DFT results

Task: estimate the HSE06+SOC result for holes in the valence band of MgB2C2 [Cmce].
Answer: Seebeck coefficient at 600 K (doping 1e+18 per cm³) 713 μV/K, Seebeck coefficient at 600 K (doping 1e+19 per cm³) 515 μV/K, Seebeck coefficient at 600 K (doping 1e+20 per cm³) 318 μV/K and Seebeck coefficient at 600 K (doping 1e+21 per cm³) 128 μV/K

Q: What does DFT (r2SCAN) give for Gd3WO6(BO3) [P6_3] (T/K = 600)?
A: The lattice thermal conductivity (a) is 1.5 W/(m K), the lattice thermal conductivity (b) is 1.5 W/(m K) and the lattice thermal conductivity (c) is 1.9 W/(m K).

Q: What does r2SCAN+rVV10 give for C8H7ClO3 [P2_1]?
A: The nearest neighbours (H–O) is 0.98 Å, the nearest neighbours (C–H) is 1.08 Å, the nearest neighbours (C–O) is 1.22 Å, the nearest neighbours (C–C) is 1.39 Å and the nearest neighbours (C–Cl) is 1.74 Å.

Task: estimate the rVV10 result for C32H30O8S2 [P-1] (under 1 GPa pressure).
Answer: lowest optical phonon at the zone centre (negative if imaginary) 40.28 cm⁻¹

Task: estimate the DFT (r2SCAN) result for Tl2Cu2SnS4 [Ibam].
Answer: calculated band gap 0.43 eV
Experiment gives Tl2Cu2SnS4 (Ibam) a band gap of 1.4 eV (powder).

Q: What does r2SCAN with hybrid band edges give for amorphous Hf0.9Ca0.1O1.16N0.5 on 4H-SiC (remark: a learned potential made the glass; this method failed a lab check: barrier for electrons)?
A: The electron barrier is -0.058 eV.

Task: estimate the DFT (r2SCAN) result for clinopyroxene CaZnGe2O6 [C2/c] (T/K = 600).
Answer: lattice thermal conductivity within one 100 nm grain (a) 1.9 W/(m K), lattice thermal conductivity within one 100 nm grain (b) 1.7 W/(m K) and lattice thermal conductivity within one 100 nm grain (c) 2.7 W/(m K)

Q: What does hybrid DFT (HSE06) give for the thallium(I) fluoride (010) surface [Pmmn] (13.3 Å thick film)?
A: The surface energy is 0.12 J/m².